Sr2GaNbO6 [R-3m, rhombohedral] was studied in r²SCAN+rVV10, where its calculated VBM–CBM gap equals 2.63 eV. In the lab, Sr2GaNbO6 (I4/m) shows a band gap of 3.8 eV (powder, diffuse reflectance).